Calculated properties

Ba5TeS4 (C2/m) (at 600 K) was studied in r2SCAN+rVV10, where its frequency at 50% cumulative lattice thermal conductivity for 100 nm grains equals 42 cm^-1 and its frequency at 90% cumulative lattice thermal conductivity for 100 nm grains equals 93 cm^-1.
orthorhombic As2Ga3In3Sb4 (C222) (2 + 2 superlattice) was studied in r2SCAN meta-GGA, where its cell volume per atom equals 24.0 Å³ per atom.
monoclinic BaIn2Te4Th (P2/m) was studied in r2SCAN shifted to the HSE06 gap+SOC, where its theoretical excess of the optical onset over the energy gap equals 0.86 eV, its direct absorption onset at α = 10 μm⁻¹ equals 1.93 eV, its α_dir(589 nm) equals 13 per μm and its η_max of an ideal 0.5 μm thick solar cell (direct transitions only) equals 5.5 %.
B35 FeGe was studied in RPBE, where its cell volume per atom equals 14.8 Å³ per atom. In experiments on FeGe (P213), the volume is 12.89 Å³/atom (diffraction).
orthorhombic HLaPb (Cmcm) was studied in r2SCAN meta-GGA, where its E_form equals -0.73 eV per atom.
Within r2SCAN meta-GGA, rhombohedral O9Re2Sr3 (R-3m) is found to have an EFG Vzz (Re) of 2.16 ×10²¹ V/m², a (Vxx − Vyy)/Vzz at the Re site of 0.00, an absolute value of eQV_zz/h at the rhenium nucleus of 101 MHz and a frequency of the uppermost Re NQR line of 30.4 MHz.
monoclinic Ba2LaMoO6 (P21/c) was studied in r2SCAN+U, where its bulk-to-shear modulus ratio equals 3.11, its longitudinal sound velocity vL equals 5.39 km s⁻¹, its transverse elastic wave velocity vt equals 2.56 km s⁻¹, its average acoustic velocity equals 2.88 km s⁻¹, its Debye temperature equals 340 K and its minimum lattice thermal conductivity equals 0.92 W m-1 K-1.
Within r2SCAN+D3(BJ), monoclinic HfS4V (P2/m) is found to have a lowest optical-branch frequency at the BZ center (negative for an imaginary mode) of 74.54 cm^-1.
monoclinic GeSi5 (P2/c) (+1% biaxial strain in the (001) plane) was studied in BEEF-vdW, where its hole effective mass mh* harmonically averaged over directions equals 0.205 mₑ, its strain-induced change in total energy equals 2.035 meV per atom and its average in-plane stress (tensile positive) equals 1.583 GPa.
monoclinic As2MgMnO7 (P21/c) was studied in r2SCAN+U, where its dNN(As–O) equals 1.67 Å, its dNN(Mg–O) equals 2.07 Å and its dNN(Mn–O) equals 2.10 Å.
Within r2SCAN meta-GGA, orthorhombic Co5LaSi3 (Cmcm) is found to have an electronic DOS at the Fermi energy of 0.40 per eV per atom.
Within r2SCAN meta-GGA, MgAg6In2 (P42/mnm) is found to have an ε′(633 nm) of -16 and an imaginary dielectric function ε2(633 nm) of 15.
Within HSE06 hybrid DFT, cubic HfO7P2 (Pa-3) is found to have a theoretical electronic band gap of 7.25 eV.
tetragonal Mg2Pd3Sc (P4/mmm) (+1.5% uniaxial strain along [110]) was studied in PET-OMAD-S (machine-learned potential), where its lowest optical-branch frequency at the BZ center (negative for an imaginary mode) equals 86.68 cm^-1.
Within r2SCAN+rVV10, monoclinic TaTe4Zr (C2/m) is found to have a mean ε2 over 800–2500 nm (interband only, no Drude term) of 16.
Within r2SCAN+SOC, tetragonal Ga2Ru4ScZn (P4/mmm) is found to have a Sc orbital magnetic moment (spin quantization axis along c) of -0.002 μ_B and an orbital moment of Sc for a-axis magnetisation of -0.003 μ_B.
Within r2SCAN with HSE06 band edges, Si on B's site in PbB4O7 (Pmn21) (site 4b at 0.12 0.67 0.49, in the growth that favours it most) (remark: further charges may be stable) is found to have a charge-state +1 formation energy (EF at the VB maximum) of -1.81 eV.
Within r2SCAN meta-GGA, tetragonal Au4BiInSn2 (I4/mmm) is found to have an interband imaginary permittivity ε″ at 3 eV of 5.3 and an interband imaginary permittivity ε″ at 5 eV of 3.1.
triclinic As3BN (P1) was studied in r2SCAN meta-GGA, where its density ρ equals 3.58 g/cm³ and its atomization energy per atom equals 4.44 eV per atom.
Al2CS (P-4m2) was studied in GGA-PBEsol, where its CBM effective mass equals 0.26 mₑ.
orthorhombic AsGeSe (Pnna) (at 600 K) was studied in r2SCAN+rVV10, where its phononic part of the thermal conductivity for heat flow along the crystallographic a axis equals 2.3 W m-1 K-1, its LTC along the b-axis equals 2.5 W m-1 K-1 and its c-axis lattice thermal conductivity equals 0.41 W m-1 K-1.
Within r2SCAN+U, rhombohedral O6PuW (R-3) is found to have a cell volume per atom of 14.4 Å³ per atom.
Sb8Te (P-3m1) was studied in r2SCAN+D4, where its total magnetic moment per atom equals 0.00 Bohr magnetons per atom.
TlCuHfS3 (Cmcm) was studied in r2SCAN meta-GGA, where its compression modulus equals 48 GPa.
triclinic Na4O5Te (P-1) was studied in r2SCAN meta-GGA, where its dNN(Te–O) equals 1.90 Å and its dNN(Na–O) equals 2.28 Å.
Within r2SCAN meta-GGA, PdPtAgSn (F-43m) is found to have a Pd 4d projected DOS at the Fermi level (states/eV per Pd atom) of 0.27, a Pt 5d projected DOS at the Fermi level (states/eV per Pt atom) of 0.33, an Ag 4d projected DOS at the Fermi level (states/eV per Ag atom) of 0.069, a Sn 5s projected DOS at the Fermi level (states/eV per Sn atom) of 0.086 and a Sn 5p projected DOS at the Fermi level (states/eV per Sn atom) of 0.44.
Within r2SCAN meta-GGA, Rh2ZnB2 (I4/mmm) is found to have a Bader volume averaged over Rh sites of 15.1 Å3, a Bader volume averaged over Zn sites of 11.4 Å3 and a Bader volume averaged over B sites of 6.3 Å3.
The (01-1) surface of C4H20MnN4O18V6 (P-1) (ending in H (out of O2H2) over half a plane of H, COH (out of C2OH2), half a plane of H, 2 N, CH (out of C2OH2), half a plane of H, VO2, H, O2H (out of O2H2) and O) was studied in r2SCAN+U+rVV10, where its outward displacement of the outermost H atoms relative to the slab centre equals -0.01 Å.
Within GGA-PBEsol, tetragonal HgMgTe2 (P-4m2) (remark: doubtful: two programs disagree under PBEsol) is found to have a mean coefficient of linear thermal expansion at T = 300 K of 3.209 ppm/°C.
cubic CaO3Si perovskite (at 9 GPa) was studied in HSE06 hybrid DFT, where its CBM effective mass equals 0.40 mₑ.
a PtGa2/InGaAs2 (110) Schottky contact was studied in r2SCAN with HSE06 band edges (remark: this method failed a lab check: a barrier's change between two contacts on one III–V crystal; this method failed a lab check: a barrier's change between two nitrides or other such compounds on Si or Ge), where its Schottky barrier height for electrons equals 0.00 eV and its Schottky barrier height for holes equals 0.52 eV.
orthorhombic Cs2GaLi3O4 (Ibam) was studied in r2SCAN meta-GGA, where its splitting of the top two valence bands equals 0.00 eV.